First-principles data

Calculations on the (0001) surface of graphite (C) (space group P63/mmc) (ending in C over C) with r2SCAN+rVV10 yield an electron work function of 4.3 eV. Experimentally, it has a work function of 4.56 eV (graphite (HOPG), (0001) face, UPS secondary electron cut-off).
With DFT (PBEsol), we obtain for a (1 2 0)-oriented surface of Al₅GeP₄ (space group I4̄) an electron work function of 5.1 eV.
Calculations on a 2D sheet of MoReSe₄ (uniaxial strain εxx = -0.5%, x ∥ shortest lattice vector) with WC yield an electron work function of 4.6 eV.
Calculations on a (1 1 0)-oriented surface of Ba₂InIrO₆ (space group Fm3̄m) (outermost layer 2 O, subsurface Ba₂InIrO₂) with r2SCAN meta-GGA yield an electron work function of 4.8 eV.
Calculations on the (110) surface of ErZn12 (space group I4/mmm) (ending in half a plane of Zn over 2 Zn and 2 Zn) with r2SCAN meta-GGA yield an electron work function of 4.4 eV.
Calculations on the (001) surface of HoOs2Si2 (space group I4/mmm) (ending in half a plane of Ho over Si) with r2SCAN meta-GGA yield an electron work function of 2.6 eV.
With r2SCAN meta-GGA, we obtain for the (116) surface of ScCoNiSi3 (space group I4/mmm) (no spin) an electron work function of 4.6 eV.
Calculations on a (101̄0)-oriented surface of Ti₃Co₂Cu₃ (space group P6̄2m) (5.6 Å thick film) with HSE06 hybrid DFT yield an electron work function of 4.0 eV.
Calculations on a (2 0 1̄)-oriented surface of Ta₂NbTe₆ (space group C2/m) with r2SCAN+D4 yield an electron work function of 4.9 eV.
With r2SCAN meta-GGA, we obtain for the (31-1) surface of Zr2V2C3 (space group C2/m) (ending in V over Zr2C3) an electron work function of 3.8 eV.
With r2SCAN meta-GGA, we obtain for a (1 1 0)-oriented surface of Dy₂NiSn₆ (space group Cmmm) (outermost layer Sn, subsurface Ni) an electron work function of 4.4 eV.
With r2SCAN meta-GGA, we obtain for a (0001)-oriented surface of trinickel nitride (Ni₃N) (space group P6₃22) (without spin polarization) an electron work function of 5.4 eV.
With r2SCAN meta-GGA, we obtain for a (1 1 0)-oriented surface of MoBe₁₂ (space group I4/mmm) (outermost layer 2 Be, subsurface 2 Be and 2 Be) an electron work function of 5.2 eV.
Calculations on a film, in (101) orientation, of Ta₃WMn₂ (thickness ≈ 12 Å, indexed as {310} in the underlying cubic cell, Co substituted for the outermost Mn) with HISS (remark: doubtful: a missing or small moment may come from starting with too little spin, or none) yield an electron work function of 4.1 eV.
With r2SCAN meta-GGA, we obtain for a (1 0 0)-oriented surface of Fe₂MnGe (space group P4/mmm) (outermost layer FeGe, subsurface FeMn) an electron work function of 4.6 eV.
Calculations on a (101̄1)-oriented surface of Ti₅Si₂C₃ (space group R3̄m) (outermost layer Ti, subsurface C, Si, Ti and Ti) with r2SCAN meta-GGA yield an electron work function of 3.3 eV.
Calculations on a (1 0 0)-oriented surface of Co₃ZnGa₂ (space group P4/mmm) (outermost layer 3 Co, subsurface ZnGa₂) with r2SCAN meta-GGA yield an electron work function of 4.5 eV.
With r2SCAN meta-GGA, we obtain for the (011) surface of Mn2CoIn (space group Imm2) (ending in Mn over Mn and Co) an electron work function of 3.8 eV.
Calculations on the (101) surface of HoAu2 (space group I4/mmm) (ending in Au over Ho) with r2SCAN meta-GGA yield an electron work function of 4.5 eV.
With r2SCAN meta-GGA, we obtain for a (0 0 1)-oriented surface of VSn₂ (space group Fddd) (outermost layer half a layer of Sn, subsurface Sn and V) an electron work function of 4.5 eV.
With r2SCAN meta-GGA, we obtain for a (0 1 0)-oriented surface of Zn₅Al₃ (space group Cmmm) (outermost layer Zn₂Al₂, subsurface Zn₃Al) an electron work function of 4.5 eV.
With r2SCAN meta-GGA, we obtain for a (0001)-oriented surface of mu-Mo₆Co₇ (outermost layer 3 Co, subsurface Mo) an electron work function of 5.0 eV.
With r2SCAN+rVV10, we obtain for a (1 0 1̄)-oriented surface of ordered InTe₀.₇₅Se₀.₂₅ (space group P2/c) (outermost layer In₄Te₃Se, subsurface In₄Te₃Se) an electron work function of 4.4 eV.
With r2SCAN meta-GGA, we obtain for a (0 0 1)-oriented surface of BaMg₂InGa (space group I4mm) (outermost layer half a layer of Ba, subsurface In) an electron work function of 2.4 eV.